Calculated properties

triclinic iron(III) arsenate (P-1, No. 2) by r2SCAN+U → Néel transition temperature 38 K, mean-field ordering temperature 91 K, asymptotic Curie temperature -120 K
AgInF5 (Immm) by r2SCAN meta-GGA → Néel transition temperature 15 K, mean-field ordering temperature 64 K, asymptotic Curie temperature -108 K
monoclinic Na3Ca2RuO6 (C2/m, No. 12) by r2SCAN meta-GGA → Néel transition temperature 15 K, mean-field ordering temperature 22 K, asymptotic Curie temperature -31 K, energy span of the magnon dispersion 4.7 meV, max. magnon speed 3.1 km s⁻¹, velocity of the slowest spin waves 0.89 km s⁻¹
orthorhombic V2PdPt (Cmmm, No. 65) by r2SCAN meta-GGA (remark: The state that began with all its spins parallel has lost its moments, and lies 57 meV per spin above this order in r2SCAN, which is far less than parallel spins do in the model. So its spins don't follow the model, and none of these values can be relied on) → Néel transition temperature 319 K, mean-field ordering temperature 499 K, asymptotic Curie temperature -1280 K, energy span of the magnon dispersion 246 meV, max. magnon speed 82 km s⁻¹
monoclinic Tl3Mn2CrF9 (C2/m, No. 12) by r2SCAN+U → Néel transition temperature 49 K, mean-field ordering temperature 80 K, asymptotic Curie temperature -33 K, energy span of the magnon dispersion 15 meV, max. magnon speed 2.9 km s⁻¹, velocity of the slowest spin waves 0.95 km s⁻¹
monoclinic gadolinium orthoniobate (C2/c, No. 15) by r2SCAN meta-GGA → Néel transition temperature 2.1 K, mean-field ordering temperature 3.4 K, asymptotic Curie temperature -3.7 K, energy span of the magnon dispersion 0.25 meV, max. magnon speed 0.11 km s⁻¹, velocity of the slowest spin waves 0.07 km s⁻¹; vs lab value: Néel temperature 1.67 K
monoclinic CsRbCuBr4 (P21, No. 4) by r2SCAN+U+rVV10 → Néel transition temperature 4.0 K, mean-field ordering temperature 5.5 K, asymptotic Curie temperature -2.1 K, energy span of the magnon dispersion 3.6 meV, max. magnon speed 1.6 km s⁻¹, velocity of the slowest spin waves 0.88 km s⁻¹
cubic Cs2SrNiF6 (Fm-3m, No. 225) by r2SCAN+U → Néel transition temperature 0.93 K, mean-field ordering temperature 1.3 K, asymptotic Curie temperature -1.2 K, energy span of the magnon dispersion 0.33 meV
RbLuMnS3 (Cmcm) by r2SCAN meta-GGA → Néel transition temperature 135 K, mean-field ordering temperature 330 K, asymptotic Curie temperature -427 K, energy span of the magnon dispersion 41 meV, max. magnon speed 24 km s⁻¹, velocity of the slowest spin waves 0.71 km s⁻¹